We ran r2SCAN on Ge3 Nb1 Ni12 (space group P4/mmm, #123) and found that its number of electrons in occupied 4d states per Nb atom is 4.4, its centre of gravity of the occupied Nb 4d states with respect to the Fermi energy is -3.89 eV, its number of electrons in occupied 3d states per Ni atom is 8.9, its centre of gravity of the occupied Ni 3d states with respect to the Fermi energy is -2.27 eV, its number of electrons in occupied 4s states per Ge atom is 1.5 and its centre of gravity of the occupied Ge 4s states with respect to the Fermi energy is -10.04 eV.

When As1 In2 O8 W1 (space group Cmmm, #65) is calculated with PET-MAD-S 1.6 (machine-learned potential), the arithmetic mean of the Voigt and Reuss shear moduli is 86.01 GPa, the VRH Young's modulus is 213.4 GPa, the Poisson's ratio (Voigt–Reuss–Hill average) is 0.241, the longitudinal wave speed cL in a polycrystal is 5.910 km s⁻¹, the S-wave velocity of the polycrystalline material is 3.453 km s⁻¹ and the Debye temperature ΘD from the average sound velocity is 500.4 K.

We ran r2SCAN on In5 Rh1 Y1 (space group P4/mmm, #123) and found that its shear modulus G is 39.5 GPa, its Young's modulus of elasticity is 102 GPa, its Poisson coefficient is 0.29, its crystal density is 7.97 g/cm³, its bulk modulus is 79.1 GPa and its elastic anisotropy index Aᵁ is 0.07.

We ran r2SCAN on a neutral Zr vacancy in MgZrPdCu (space group F-43m) (32-atom cell) and found that its average outward movement of the atoms coordinating the defect site is -0.143 Å and its displacement d_max of the most displaced host atom is 0.846 Å.

We ran r2SCAN with HSE06 band edges on a La_{Sr} center in Al1 B6 O18 Sr6 Y1 (space group R-3, #148) (in the growth that favours it most) (remark: further charges may be stable) and found that its E_form at the VBM (q = +1) is -3.85 eV, its E_form at the VBM (q = 0) is 1.88 eV, its E_form at the VBM (q = -1) is 7.48 eV, its E_form at the VBM (q = -2) is 13.95 eV and its E_form at the VBM (q = -3) is 20.14 eV.

When B2 Fe3 Ta1 (space group P6/mmm, #191) is calculated with r2SCAN + SOC, the m_orb(Fe) for M ∥ c is 0.055 Bohr magnetons and the m_orb(Fe) for M ∥ a is 0.058 Bohr magnetons.

When filled skutterudite NaFe4Sb12 is calculated with r2SCAN, the log-log slope of magnetic moment versus volume is 3.05 and the bulk modulus is 70.5 GPa. As measured, it has a bulk modulus of 94 GPa (filled skutterudite, 300 K, high-pressure synchrotron powder XRD).

We ran r2SCAN on Au4 Mg1 Y1 (space group C2/m, #12) and found that its Re(ε) at 633 nm is -7.0 and its imaginary part of the dielectric function at 633 nm is 22.